Calculated properties

r2SCAN with HSE06 band edges gives Al on Mg's site in clinopyroxene MgGeO3 [C2/c] (site 4e at 0 0.09 0.25, in the growth that favours it most) (remark: further charges may be stable) a defect formation energy ΔHD,q (q = +1, EF = EV) of -2.76 eV.

DFT-r2SCAN gives CsNaC₂ [Pbcm] a C11 of 33.0 GPa, a C12 of 23.2 GPa, a C13 of 13.7 GPa, a C22 of 36.3 GPa, a C23 of 11.7 GPa and a C33 of 40.2 GPa.

r2SCAN+rVV10 with HSE06 band edges gives Br on S's site in Zn4(P2S6)3 [C2/m] (site 8j at 0.08 0.35 0.34, in the growth that favours it most) a defect formation energy ΔHD,q (q = +1, EF = EV) of 0.21 eV, a defect formation energy ΔHD,q (q = 0, EF = EV) of 1.67 eV and a defect formation energy ΔHD,q (q = -1, EF = EV) of 3.40 eV.

DFT-PBEsol gives KBiSTe [Cm] (remark: doubtful) a hole conductivity effective mass (directional harmonic mean) of 1.277 m0.

DFT-r2SCAN predicts that AgPt₂Se₃ [P3̄m1] (temp. 300 K) has an intragranular κ_lat along the a axis (grain size 100 nm) of 2.2 W m-1 K-1, a single-grain lattice thermal conductivity κl (b axis, 100 nm grain) of 2.2 W m-1 K-1 and a κL along c in a single 100 nm grain of 0.53 W m-1 K-1.

DFT-HSE06 gives VSe [P63/mmc] (-2.4% biaxial strain in the (0001) plane, other dimensions held) (remark: not the ground state) a minimum optical phonon frequency ω_min at the Γ point (imaginary modes negative) of 167.7 1/cm.

r2SCAN+rVV10 predicts that Ca₅Sn₂As₆ [Pbam] has an energy above the convex hull of 0.0 meV per atom, a cohesive energy per atom of 3.85 eV per atom, a density of 4.46 g/cm3 and a DFT+SOC formation energy of -1.055 eV per atom.

Experiment gives AlN (P63mc) a volume of 10.43 Å³/atom (diffraction). DFT-r2SCAN predicts that aluminum nitride (AlN) [Pbam] has an average volume per atom of 10 Å3/atom.

DFT-HSE06 predicts that Na₃CrO₄ [P2₁] has a calculated band gap of 2.4 eV.

r2SCAN+U predicts that the Cs₂Ni(NO₃)₄(011̄) surface [P1̄] (outermost layer O, subsurface O and 2 Cs) has a local magnetic moment of the topmost Ni atoms of 1.68 μ_B.

DFT-r2SCAN predicts that YbOs2Al10 [Cmcm] has an electronic density of states at the Fermi level N(EF) of 0.44 per eV per atom.

DFT-r2SCAN gives a self-trapped electron in In3GaP4 [P-43m] (remark: no self-trapped carrier was found) a polaron stabilization energy of 0.00 eV.

DFT-HSE06 gives LiBaPu2Br8 [P2/m] a calculated band gap of 0.2 eV.

r2SCAN with HSE06 band edges gives F-terminated diamond (111) covered by RhSi (remark: this method failed its lab check) an electron Schottky barrier of 1.23 eV and a hole Schottky barrier of 4.07 eV.

r2SCAN+U+rVV10 gives RbCoBr₂F [P2₁/m] an average volume per atom of 25 Å3/atom.

Experimentally, Ba3InS4Cl (I4/mcm) has a volume of 27.93 Å³/atom (296 K, diffraction). vdW-DF-cx gives Ba₃InS₄Cl [I4/mcm] an average volume per atom of 27 Å3/atom.